Simulation summary

| Compound | Symmetry | Case | Theory | Remark | Result | expt. |
|---|---|---|---|---|---|---|
| BaAl2(P2O7)2 | P-1 | Mg on Al's site | r²SCAN with HSE06 band edges | further charges may be stable | acceptor ionization energy (0/-) 1.85 eV; (0/-) defect level below the bottom of the conduction band 5.63 eV | - |
| Sr7CaAs4 | R3m | - | hybrid DFT (HSE06) | without LO-TO splitting | highest Γ-point phonon frequency 182 cm^-1 | - |
| LiInO2 (lithium indate) | I-42d | - | MACE-MPA-0 (machine-learned potential) | - | lowest zone-centre optic mode frequency (negative when imaginary) 120.8 cm^-1 | - |
| La8MgN5 | C2/m | - | DFT (r2SCAN) | - | calculated density 6.07 g cm⁻³ | - |
| Zr3TiS8 | R-3m | two-dimensional structure, 3 layers thick | r²SCAN+rVV10 | - | cleavage energy E_cl 0.3 J m-2 | - |
| SrMgAl2Ge2 | P-3m1 | - | DFT (r2SCAN) | - | CIELAB lightness 81; a* -1; color parameter b* -2; C* (CIELAB color) 2 | - |
| F-43m InAs(110) on P-4m2 CdZnTe2(112) [zincblende (110)] | - | - | r²SCAN+rVV10 with HSE06 band edges | not checked against measurements | E_v(InAs) - E_v(CdZnTe2) 0.08 eV; E_c(InAs) - E_c(CdZnTe2) -1.16 eV | - |
| ZrTi2SiO8 | Cmmm | neutral Si vacancy, 48-atom cell | hybrid DFT (HSE06) | doubtful: the moment doesn't fit the electron count, so bands are partly filled on this k-mesh | calculated largest E_g near the Fermi energy 2.379 eV; calculated highest occupied to lowest unoccupied eigenvalue gap 0.000 eV; total spin moment m_s of the cell 2.246 Bohr magnetons; largest local spin magnetic moment μ_spin 0.503 Bohr magnetons | - |
| CsInVCl6 | P312 | 90° spin spiral | LDA+U | - | net magnetic moment μ 0.0 Bohr magnetons per atom | - |
| La4YCu5 | P4/mmm | - | DFT (r2SCAN) | - | resistivity–mean free path product along the worst axis 16.6 ×10⁻¹⁶ Ω m² | - |
| BaLa2S4 | I-42d | - | r²SCAN+rVV10 | - | one-dimensional r.m.s. amplitude of vibration of barium atoms at 298 K 0.087 Å; one-dimensional r.m.s. amplitude of vibration of lanthanum atoms at 298 K 0.088 Å; one-dimensional r.m.s. amplitude of vibration of sulfur atoms at 298 K 0.094 Å | - |
| MgAuIn | F-43m | - | RPA@r²SCAN | - | ΔH_f -0.4 eV per atom | - |
| Rb2NbO3F | I4mm | - | DFT-PBEsol | doubtful | conduction-band effective mass 0.42 m₀ | - |
| Fr2RbMoF6 | Fm-3m | - | r²SCAN+U | - | ⟨μ_spin(Mo)⟩ including induced moments 3 Bohr magnetons | - |
| Pb3O2(SO4) | P21/m | (001) surface | DFT (r2SCAN) | - | E_surf 0.3 J m-2 | - |
| Bi2O3 (bismuth sesquioxide) | R-3c | - | DFT (r2SCAN) | - | energy separation ΔE to the next valence band 0.38 eV | - |
| C12H10Br3N2Sb | P-1 | - | r²SCAN+rVV10 | - | calculated direct gap E_g,dir with spin-orbit coupling included 1.87 eV | - |
| ZnO | R3m | +3% uniaxial strain along [0001] | PBEsol on HSE06 bands + SOC | doubtful | mean electron mobility transverse to the applied stress at 300 K 361.5 cm2/V·s | unstrained ZnO (zincite, P63mc): electron mobility 200 cm²/(V s) (lattice mobility) |
| TaRu2Zn | P4/mmm | - | DFT (r2SCAN) | - | CIELAB lightness 78; a* -2; color parameter b* -6; C* (CIELAB color) 7 | - |
| Mg2Y | P6/mmm | - | hybrid DFT (HSE06) | - | mean atomic volume 27 A^3/atom | Mg2Y (P63/mmc): volume 25.47 Å³/atom (diffraction) |
| ZrGa2 | I41/amd | - | DFT (r2SCAN) | - | Zr 4d projected DOS at the Fermi level (states/eV per Zr atom) 0.57; Ga 4s projected DOS at the Fermi level (states/eV per Ga atom) 0.054; Ga 4p projected DOS at the Fermi level (states/eV per Ga atom) 0.15 | - |
| ZrSeS on Mo0.25W0.75S2 | - | - | r²SCAN+rVV10 | - | interlayer binding energy 15.8 meV/Å²; interlayer distance d 3.32 Å; interface dipole Δ 0.0599 eV | - |
| CrNb2O6 | P42/mnm | - | r²SCAN+U | - | shear modulus μ 109 GPa; E-modulus 284 GPa; Poisson's ratio 0.30; calculated density 5.52 g cm⁻³; bulk modulus 237 GPa; universal anisotropy index A^U 1.3 | - |
| KMnRuO6 | P312 | - | r²SCAN shifted to the HSE06 gap | - | calculated optical absorption onset relative to E_g 0.03 eV; direct optical absorption onset E_onset at 10 μm⁻¹ 2.09 eV; direct contribution to the absorption coefficient at 589 nm 11 per μm; theoretical maximum power conversion efficiency of a 0.5 μm thick solar cell from direct absorption 26.2 % | - |
| HgBe3STe3 | Amm2 | - | hybrid DFT (HSE06) | - | ΔH_f -0.5 eV per atom | - |
| CaNi2Si3 | Cmcm | - | DFT (r2SCAN) | - | CIELAB lightness 78; a* 0.00; color parameter b* 6; C* (CIELAB color) 6 | - |
| CrB-type SrGe | Cmcm | - | DFT (r2SCAN) | - | real part of the dielectric function at 633 nm 15; dielectric loss factor ε″ at 633 nm wavelength 7.0 | - |
| CuGeTe4 | C2/m | - | r²SCAN+rVV10 | - | bare conduction-electron plasma energy E_p 6.79 eV; smallest principal value of unscreened ħω_p 5.96 eV; energy of the lowest plasmon mode 17.44 eV; −Re(ε)/Im(ε) at a wavelength of 633 nm 2.1; opaque-surface solar absorptance α_sol 19 %; visible light transmittance of a 10 nm film 29 % | - |
| Co5Ni | P-62m | - | DFT (r2SCAN) | - | density of states at the Fermi energy 0.84 per eV per atom | - |
| Pd3Zn | Pm-3m | +0.75% biaxial strain in the (001) plane | PET-OMAD-S (machine-learned potential) | - | lowest zone-centre optic mode frequency (negative when imaginary) 133.1 cm^-1 | - |
| LaPtSnSi | P21/m | - | DFT (r2SCAN) | - | calculated density 8.84 g cm⁻³ | - |
| wurtzite CdO | P63mc | +2% uniaxial strain along [1-100], other dimensions held | SOGGA | without LO-TO splitting | highest Γ-point phonon frequency 416 cm^-1 | unstrained CdO (rocksalt, Fm-3m): highest zone-centre phonon 262 cm⁻¹ (infrared measurements) |